DFT results

Pb2GeSn (#166) by DFT-LDA (remark: without LO-TO splitting) -> highest zone-center phonon 234 cm-1
Ag2Ga2SeSTe2 (C2), +1% biaxial strain in the (001) plane by MACE-MPA-0 (machine-learned potential) (remark: without LO-TO splitting) -> highest zone-center phonon 276 cm-1
Ti3Se2Te4 (#164) by HSE06+D3(BJ) (remark: without LO-TO splitting) -> highest zone-center phonon 331 cm-1
Ba2LaAgF8 (#139) by r²SCAN+D4 (remark: without LO-TO splitting) -> highest zone-center phonon 391 cm-1
WRu2Si (#123) by PET-MAD-S 1.6 (machine-learned potential) (remark: without LO-TO splitting) -> highest zone-center phonon 351 cm-1
Fe2CrMn (Fm-3m) by MACE-MPA-0 (machine-learned potential) (remark: without LO-TO splitting) -> highest zone-center phonon 214 cm-1
iridium trifluoride (#227) by r2SCAN meta-GGA (remark: without LO-TO splitting) -> highest zone-center phonon 604 cm-1
Al4Se3S2 (#12) by r2SCAN meta-GGA (remark: without LO-TO splitting) -> highest zone-center phonon 365 cm-1
Cd3Zn3SeTe5 (#156), at 0.5 GPa by HSE06 hybrid DFT (remark: without LO-TO splitting) -> highest zone-center phonon 220 cm-1
Mg2ZnO3 (#187), -1% (0001) biaxial strain by DFT (PBEsol) (remark: without LO-TO splitting) -> highest zone-center phonon 572 cm-1
V5P6 (Cmmm) by PET-OMat-S (machine-learned potential) (remark: without LO-TO splitting) -> highest zone-center phonon 617 cm-1
CsIF2 (#194) by vdW-DF3-opt1 (remark: without LO-TO splitting) -> highest zone-center phonon 461 cm-1
niobium oxytrifluoride (#39) by r²SCAN+rVV10 (remark: without LO-TO splitting) -> highest zone-center phonon 960 cm-1
SrRh2Sb2 (#154) by r2SCAN meta-GGA (remark: without LO-TO splitting) -> highest zone-center phonon 272 cm-1
Ba2BiI (P4/mmm) by r2SCAN meta-GGA (remark: without LO-TO splitting) -> highest zone-center phonon 108 cm-1
Ag2ScAlO4 (#164) by r2SCAN meta-GGA (remark: without LO-TO splitting) -> highest zone-center phonon 730 cm-1
NbTaAl2 (#65) by PET-OMAD-S (machine-learned potential) (remark: without LO-TO splitting) -> highest zone-center phonon 333 cm-1
ZnWO4 (P2/c) by r2SCAN meta-GGA (remark: without LO-TO splitting) -> highest zone-center phonon 901 cm-1 [expt.: highest zone-centre phonon 906.9 cm⁻¹ (Raman scattering)]
ZrMoSe2Te2 (P-6m2) by rVV10 (remark: without LO-TO splitting) -> highest zone-center phonon 298 cm-1
IrGeP (#31) by DFT (PBEsol) (remark: without LO-TO splitting) -> highest zone-center phonon 461 cm-1
Hf2N2S (Immm) by r2SCAN meta-GGA (remark: without LO-TO splitting) -> highest zone-center phonon 680 cm-1
CuGaSeTe (#160) by PET-OMat-S (machine-learned potential) (remark: without LO-TO splitting) -> highest zone-center phonon 202 cm-1
NiSi2 (Fm-3m), +2.25% biaxial strain in the (110) plane by DFT (PBEsol) (remark: without LO-TO splitting) -> highest zone-center phonon 334 cm-1
BiSb3Se4Te2 (#6) by rVV10 (remark: without LO-TO splitting) -> highest zone-center phonon 174 cm-1